Computed values

PET-OMAD-S (machine-learned potential) run on MgAgSb (space group F-43m) finished: mean linear thermal expansion coefficient at 300 K = 19.83 10⁻⁶/K, mean Grüneisen parameter at 300 K = 2.079, heat capacity at constant pressure at 300 K = 74.79 J/(mol K), entropy at 298.15 K = 121.65 J/(mol K) [experimental value: linear thermal expansion coefficient = 21 10⁻⁶/K (300 to 693 K, high-temperature powder X-ray diffraction)]
GGA-PBEsol run on diamond (C), pressure: 4 GPa finished: mean linear thermal expansion coefficient at 300 K = 0.968 10⁻⁶/K, mean Grüneisen parameter at 300 K = 0.732, heat capacity at constant pressure at 300 K = 6.210 J/(mol K), entropy at 298.15 K = 2.362 J/(mol K) [experimental value: C (Fd-3m) at ambient pressure: linear thermal expansion coefficient = 1 10⁻⁶/K (293 K, selected literature value); C (diamond, Fd-3m) at ambient pressure: Grüneisen parameter = 1.1 (derived from expansion, compressibility and heat capacity), heat capacity = 6.03 J/(mol K) (298 K), standard entropy = 2.377 J/(mol K) (298 K)]
GGA-PBEsol run on zinc-blende AlP (space group F-43m) finished: mean linear thermal expansion coefficient at 300 K = 2.849 10⁻⁶/K, mean Grüneisen parameter at 300 K = 0.444, heat capacity at constant pressure at 300 K = 41.30 J/(mol K), entropy at 298.15 K = 42.52 J/(mol K) [experimental value: linear thermal expansion coefficient = 4.5 10⁻⁶/K (zinc blende), heat capacity = 10 cal/(mol K) (298 K), standard entropy = 11.3 cal/(mol K) (298 K)]
PET-OMAD-S (machine-learned potential) run on LiF (space group Fm-3m) finished: mean linear thermal expansion coefficient at 300 K = 33.31 10⁻⁶/K, mean Grüneisen parameter at 300 K = 1.881, heat capacity at constant pressure at 300 K = 42.98 J/(mol K), entropy at 298.15 K = 36.14 J/(mol K) [experimental value: linear thermal expansion coefficient = 34.72 10⁻⁶/K (315.8 K), Grüneisen parameter = 1.66, heat capacity = 41.6 J/(mol K) (298.15 K, evaluated compilation), standard entropy = 35.9 J/(mol K) (cubic, 298 K)]
GGA-PBEsol run on BaHg (space group Pm-3m) finished: mean linear thermal expansion coefficient at 300 K = 21.90 10⁻⁶/K, mean Grüneisen parameter at 300 K = 1.543, heat capacity at constant pressure at 300 K = 52.08 J/(mol K), entropy at 298.15 K = 119.20 J/(mol K)
GGA-PBEsol run on rock-salt SrTe (space group Fm-3m) finished: mean linear thermal expansion coefficient at 300 K = 15.25 10⁻⁶/K, mean Grüneisen parameter at 300 K = 1.454, heat capacity at constant pressure at 300 K = 49.90 J/(mol K), entropy at 298.15 K = 91.56 J/(mol K)
PET-OMAD-S (machine-learned potential) run on rocksalt TiN finished: mean linear thermal expansion coefficient at 300 K = 5.679 10⁻⁶/K, mean Grüneisen parameter at 300 K = 1.476, heat capacity at constant pressure at 300 K = 36.76 J/(mol K), entropy at 298.15 K = 30.28 J/(mol K) [experimental value: linear thermal expansion coefficient = 9.3 10⁻⁶/K (293 to 1273 K), heat capacity = 37.1 J/(mol K) (B1, 298.15 K), standard entropy = 7.24 cal/(mol K) (298 K, nonstoichiometric compound)]
PET-OMAD-S (machine-learned potential) run on antifluorite Li2Se finished: mean linear thermal expansion coefficient at 300 K = 25.52 10⁻⁶/K, mean Grüneisen parameter at 300 K = 1.260, heat capacity at constant pressure at 300 K = 67.38 J/(mol K), entropy at 298.15 K = 76.83 J/(mol K) [experimental value: heat capacity = 71.47 J/(mol K) (298.15 K), standard entropy = 71.2 J/(mol K) (298 K)]
GGA-PBEsol run on body-centered cubic Nb finished: mean linear thermal expansion coefficient at 300 K = 6.964 10⁻⁶/K, mean Grüneisen parameter at 300 K = 1.638, heat capacity at constant pressure at 300 K = 25.05 J/(mol K), entropy at 298.15 K = 35.43 J/(mol K) [experimental value: linear thermal expansion coefficient = 7 10⁻⁶/K (at STP), Grüneisen parameter = 1.58, heat capacity = 24.9 J/(mol K), standard entropy = 36.4 J/(mol K) (bcc, 298.15 K)]
GGA-PBEsol run on Hf3TaC4 (space group Pm-3m) finished: mean linear thermal expansion coefficient at 300 K = 5.538 10⁻⁶/K, mean Grüneisen parameter at 300 K = 1.763, heat capacity at constant pressure at 300 K = 151.52 J/(mol K), entropy at 298.15 K = 158.64 J/(mol K)
GGA-PBE run on cubic ZnTe finished: mean linear thermal expansion coefficient at 300 K = 10.04 10⁻⁶/K, mean Grüneisen parameter at 300 K = 0.966, heat capacity at constant pressure at 300 K = 48.70 J/(mol K), entropy at 298.15 K = 84.06 J/(mol K) [experimental value: linear thermal expansion coefficient = 8.2 10⁻⁶/K (300 K), Grüneisen parameter = 0.07 (zincblende, low-temperature limit, from thermal expansion), heat capacity = 51 J/(mol K) (cubic, 300 K), standard entropy = 78.2 J/(mol K) (298 K)]
GGA-PBEsol run on B1 LiCl finished: mean linear thermal expansion coefficient at 300 K = 41.72 10⁻⁶/K, mean Grüneisen parameter at 300 K = 1.874, heat capacity at constant pressure at 300 K = 49.14 J/(mol K), entropy at 298.15 K = 57.82 J/(mol K) [experimental value: linear thermal expansion coefficient = 44 10⁻⁶/K (rocksalt, 293 K), Grüneisen parameter = 1.821 (rock salt, 295 K, from measured expansion, bulk modulus and Cp, ultrasonic pulse), heat capacity = 48 J/(mol K) (298.15 K, evaluated compilation), standard entropy = 59.3 J/(mol K) (298.15 K, evaluated compilation)]